We ran HSE on Cs3Re4O4(PO4)3 (P-43m) and found that its sizes of the largest moments within atomic spheres (Re) is 0.27 μB.
We ran r2SCAN+rVV10 on Ba2GaGeAs (Pmmn) and found that its nearest neighbours (Ga–As) is 2.45 Å, its nearest neighbours (Ga–Ge) is 2.54 Å and its nearest neighbours (Ba–As) is 3.32 Å.
We ran r²SCAN on the (100) surface of orthorhombic RbCuO2 (Cmcm) (9.7 Å slab) and found that its calculated smallest direct gap is 1.223 eV.
When the (100) surface of monoclinic C9H7AgBF4N7 (P2_1/m) (outermost layer 2 H, subsurface 2 H, 2 C (out of C4N2), 2 C, 2 C, 3 N, 2 H, C2N2 (out of C4N2), F and F) is calculated with r2SCAN+rVV10, the calculated gap at face is 1.95 eV.
We ran a hybrid's calculation of manganese's light (HSE06 ΔSCF on r2SCAN+U's structure, scaled to measurement) on trigonal Mg2ZnO3 (P-3m1) (ion: Mn2+, site: Mg) and found that its energy of Mn²⁺'s emission is 1.69 eV.
When rhombohedral Sr2SbCl (R-3m) (in the Sr2AsCl lattice) is calculated with BEEF-vdW, the calculated band gap is 0.79 eV.
When orthorhombic La4PdPt3 (Pmm2) is calculated with r²SCAN, the absorption of a small sphere in water (400 to 700 nm) is 15 μm²/μm³ and the absorption of a small sphere in water (700 to 1350 nm) is 9.4 μm²/μm³.
When TlOsH2Br8 (C2/m) is calculated with r2SCAN+rVV10, the mean electron mass is 1.60 m_e.